Li₂CaI₄ (I-4), start: r²SCAN
functional: GW (G0W0@r2SCAN)
calculated E_gap: 6.5 eV

Ru₃Ag (P4/mmm)
functional: DFT-PBE
lowest zone-centre optic mode frequency (negative when imaginary): 101.1 1/cm

TiMo₃ (P4/mmm)
functional: PET-MAD-S 1.6 (machine-learned potential)
C44: 68.40 GPa
Poisson's ratio (Hill): 0.294
polycrystalline longitudinal elastic wave velocity v_l: 5.455 km s⁻¹
v_t (polycrystal): 2.948 km s⁻¹
Θ_D (elastic): 390.3 K

K2CaZn2Te4 (C2/m)
functional: r2SCANh
calculated E_g (direct): 2.20 eV
mass density: 4.27 g/cm^3

Na₆PdAu₂ (Immm)
functional: DFT-PBE
net magnetization: 0.0 Bohr magnetons per atom

RbLiSiF6 (P-31c)
functional: DFT-r2SCAN
mean atomic volume: 15 Å³/atom

SrAuSb (P-6m2)
functional: DFT-PBEsol
ΔE_f: -0.9 eV/atom

LaCoBe₂ (R-3m)
functional: DFT-PBEsol
mass density: 5.83 g/cm^3
N(E_F): 0.81 per eV per atom

Zr₂TiN₃ (P-3m1)
functional: DFT-PBEsol
ΔE_f: -1.9 eV/atom

Mg₂TiB₆ (P6/mmm)
functional: DFT-PBE
bulk modulus: 179 GPa

MgSn₃O₄ (Pmm2), freestanding sheet, 2 layers
functional: PBE+D3(BJ)
cleavage energy: 0.5 J m⁻²

RaHgPo₂ (I4/mcm)
functional: r2SCAN+rVV10
calculated E_g (direct): 0.75 eV

hexagonal yttrium disilicide, on the lattice of YGa2
functional: LAK
DOS within ~0.2 eV of E_F: 0.579 states/eV per atom
mean magnitude of the group velocity on the Fermi surface: 7.386 10⁵ m/s

infinite-layer NdNiO₂
functional: r2SCAN+U
mass density: 7.70 g/cm^3
formation energy ΔE_cp relative to the most competing phases: 257 meV/atom
N(E_F): 0.13 per eV per atom

thallium(I) orthovanadate (R3m)
functional: DFT-r2SCAN
mean atomic volume: 20 Å³/atom

marcasite-type iron diselenide, -2.4% biaxial strain in the (100) plane
functional: PET-MAD-S 1.6 (machine-learned potential)
mean atomic volume: 16 Å³/atom
measured: unstrained FeSe2 (Pnnm): volume = 16.61 Å³/atom (diffraction)

Li₆MgMoO₆F₂ (Fm-3m)
functional: DFT-r2SCAN
remark: without LO-TO splitting
highest-frequency Γ mode without LO–TO splitting: 782 1/cm

LiPN2 (I-42d), +2% uniaxial strain along [100]
functional: DFT-PBE
conduction-band effective mass: 0.46 m₀

U₂Rh₆B (Fm-3m)
functional: DFT-r2SCAN
mean atomic volume: 15 Å³/atom

LiZnBO₃ (P-1)
functional: r2SCAN+rVV10
mean atomic volume: 10 Å³/atom

Cs₂Pb₂O₃ (I2₁3)
functional: r2SCAN+rVV10
mass density: 6.63 g/cm^3
formation energy ΔE_cp relative to the most competing phases: -48 meV/atom
crystal binding energy relative to isolated atoms: 3.76 eV/atom

Mo₂TeS₃ (P3m1)
functional: r2SCAN+D4
remark: or more
maximum directional electron effective mass: 50 m₀

silicon dioxide (I-4m2)
functional: DFT-r2SCAN
ΔE_f: -3.0 eV/atom
measured: SiO2 (alpha quartz, P3121): formation enthalpy = -910.7 kJ/mol (single crystal, 298.15 K)

L12 Pt₃In (Pm-3m), -0.5% biaxial strain in the (001) plane
functional: MACE-MPA-0 (machine-learned potential)
strain-induced change in total energy: 0.503 meV/atom
mean in-plane stress σ_∥ (positive = tensile): -0.975 GPa

CsPt2Bi2 (I4/mmm)
functional: DFT-PBE
mean atomic volume: 33 Å³/atom

B1 hafnium mononitride
functional: DFT-PBEsol
mass density: 14.06 g/cm^3
average distance from each atom to its closest neighbor: 2.248 Å
unit-cell edge length a: 4.497 Å
N-site bond length averaged over the 6 nearest neighbours: 2.248 Å
measured: density = 13840 kg/m³, a = 4.52 Å (fcc)

NeCoF₃ (P4/mbm)
functional: r2SCAN+U
calculated E_g (direct): 2.46 eV

Na₄H₂Cl (R-3m)
functional: r2SCAN+rVV10, for the best-conducting or the mean polarisation
photon energy for an interband contribution of 1 to the imaginary permittivity (light polarized along the best-conducting direction or polarization-averaged): 4.03 eV
lowest plasmon energy (best-conducting or mean polarization): 1.70 eV

antifluorite lithium telluride
functional: DFT-r2SCAN
mean atomic volume: 23 Å³/atom
measured: volume = 22.93 Å³/atom (diffraction)

antifluorite lithium selenide (Fm-3m), +1.5% biaxial strain in the (001) plane
functional: DFT-PBEsol
mass density: 2.869 g/cm^3
average distance from each atom to its closest neighbor: 2.594 Å
shortest bond length from Se to its first coordination sphere: 2.594 Å
first-shell Se bond distance (max.): 2.594 Å
perpendicular strain ε_⊥ along the (001) normal: -0.790 %
measured: unstrained Li2Se (fluorite, Fm-3m): density = 2.83 g/cm³ (X-ray)

CaPd₅ (P6/mmm)
functional: DFT-PBE
mean atomic volume: 18 Å³/atom
measured: volume = 16.15 Å³/atom (diffraction)

NaTiSb (P4/nmm)
functional: DFT-PBE
maximum magnetic moment on an individual atom: 0.62 Bohr magnetons
magnetic polarization J: 0.14 T
magnitude of the spin polarisation P at the Fermi energy: 3 %
E(lowest non-FM order) − E(FM): 1 meV per magnetic atom